Calculated properties

* KRbAl2Se4 (Pm), on the lattice of KRbAl2S4: HSE06 computed band gap Eg 3.73 eV
* Mg4VO5 (I4/m): r2SCAN+U mean onsite force constant of the magnesium atoms 182 N/m, mean onsite force constant of the vanadium atoms 284 N/m, mean onsite force constant of the oxygen atoms 197 N/m
* BiMg2FeO6 (R3): r2SCAN+U single-crystal elastic constant C15 -6.4 GPa
* BaV2PdO8 (P-3), +1% (11-20) biaxial strain: vdW-DF2 computed band gap Eg 1.54 eV
* CsTeF5 (Pnma): perturbation theory for the dielectric response (r2SCAN) ε∞ (polaron model input) 2.29
* MoCl3 (Pm-3m), at 1 gigapascals: PBEsol computed band gap Eg 0.00 eV
* IrPtZn4Ge2 (P-6m2): r2SCAN n(Ir 5d) per atom summed over filled states 8.4, centre of gravity of the occupied Ir 5d states with respect to the Fermi energy -3.54 eV, n(Pt 5d) per atom summed over filled states 9.1, centre of gravity of the occupied Pt 5d states with respect to the Fermi energy -4.65 eV, n(Zn 3d) per atom summed over filled states 10, centre of gravity of the occupied Zn 3d states with respect to the Fermi energy -7.88 eV
* Ca2CdNpO6 (R3): r2SCAN+U total magnetic moment per atom 0.00 μB per atom
* SrHOCl (P63mc): HSE06+BSE exciton binding energy (lowest direct state) 0.809 eV, lowest dipole-allowed exciton energy 5.799 eV, refractive index n at 589 nm with electron-hole interaction 1.772
* Bi2SiO5(100) slab (Cmc21), terminated by half a plane of O, with Bi beneath: r2SCAN surface energy 0.92 J/m^2
* PbWF5 (C2/c): HSE06 computed band gap Eg 2.64 eV
* HfTa2MoC3 (R3m), (11-20) surface, 4.7 Å film: HSE06 (remark: doubtful: it includes the strain energy of another functional's geometry) surface energy 3.46 J/m^2
* WSi2(101) covered by Sn(100): r2SCAN+rVV10 interfacial work of separation 1.70 J/m^2, work of adhesion (lesser of the work of separation and twice the metal surface energy) 1.19 J/m^2, contact angle 0 deg, interfacial separation 2.25 angstrom
* PdPtAuZn (F-43m): r2SCAN DOS at the Fermi level 0.28 per eV per atom
* CeOCl (P4/nmm): r2SCAN+U and HSE06 frequency of the most intense IR-active phonon 294 cm⁻¹, highest infrared intensity among the vibrational modes 1243 km/mol, total infrared intensity 1901 km/mol, maximum polar LO phonon wavenumber 541 cm⁻¹
* LaPdGa6(102) slab (P4/mmm), Ga-terminated, with Ga and Ga beneath: r2SCAN shift of the outer Ga atoms toward the vacuum, relative to the slab midplane -0.43 angstrom
* BaMg2P2 (P-3m1): r2SCAN+rVV10 mean atomic volume 24.9 Å³ per atom
* CsMnGaF7 (C2), (110) surface: r2SCAN (remark: may be polar) surface energy 0.41 J/m^2
* KTaO3 (Pm-3m), +2.4% shear strain between [001] and [110]: r2SCAN computed lowest direct bandgap 3.171 eV [expt.: unstrained KTaO3 (Pm-3m): smallest direct gap = 4.15 eV (295 K, spectroscopic ellipsometry)]
* WFeRhIr (I-4m2): r2SCAN Bader partial charge averaged over W sites 1.01 e, Bader partial charge averaged over Fe sites 0.50 e, Bader partial charge averaged over Rh sites -0.54 e, Bader partial charge averaged over Ir sites -0.97 e
* Tl5I3Br2 (C2/m): r2SCAN+rVV10 conduction-band effective mass 0.33 m_0
* ZrInSb2 (Amm2), neutral interstitial H, 24-atom supercell: r2SCAN+D3(BJ)-ATM+SOC average DOS within approximately ±0.4 eV of the Fermi level 0.327 states/eV per atom
* Ba2RhNi2 (R-3m), (11-20) surface, 4.2 Å film: r2SCAN computed band gap Eg 0.00 eV
* MgSb2 (Pna21): r2SCAN min. optical phonon freq. at Γ (imag. as negative) 28.00 cm⁻¹, mean clamped-ion dielectric constant 9.004, polarization-averaged long-wavelength refractive index 3.001
* NiPt2Cu5 (Pbam): r2SCAN density of states at the Fermi level with spin-orbit coupling 0.52 per eV per atom, spin-orbit-corrected cohesive energy E_coh 4.40 eV/atom
* AgGe2SiP4 (Fmm2): r2SCAN single-crystal elastic constant C44 54.1 GPa, single-crystal elastic constant C55 49.9 GPa, single-crystal elastic constant C66 34.2 GPa
* V3Ir4Al8 (Pm-3m): r2SCAN (remark: metallic, and in good metals electrons carry most of the heat) K/μ 1.85, longitudinal acoustic velocity 5.93 km s⁻¹, speed of sound (transverse waves) 3.33 km s⁻¹, vm 3.70 km s⁻¹, Debye temperature 452 K, minimum phonon thermal conductivity 1.2 W m⁻¹ K⁻¹
* BaPtAl2 (R-3m): HSE06 computed band gap Eg 0.00 eV
* HfTa on amorphous ZrO2: r2SCAN (remark: a learned potential made the glass; this method failed a lab check: effective work function on HfO₂) gate electrode EWF 3.691 eV
* TiVCr2N4 (Pmmm): PBEsol+SOC (remark: doubtful) average DOS within approximately ±0.2 eV of the Fermi level 0.493 states/eV per atom, max. atomic spin moment ms 2.390 μ_B, highest atom-resolved orbital moment mL in absolute value 0.024 μ_B
* C6N4S2Cl2 (P21/c): r2SCAN+rVV10 shifted to the HSE06 gap refractive index at 589 nm in a direction 43° from the a axis 1.96, refractive index n along [010] at λ = 589 nm 1.91, RI at 589 nm (29° from the c axis) 2.33
* WMoO4 (Cmmm): r2SCAN+U single-crystal elastic constant C11 489 GPa, single-crystal elastic constant C12 26.8 GPa, single-crystal elastic constant C13 199 GPa, single-crystal elastic constant C22 427 GPa, single-crystal elastic constant C23 147 GPa, single-crystal elastic constant C33 493 GPa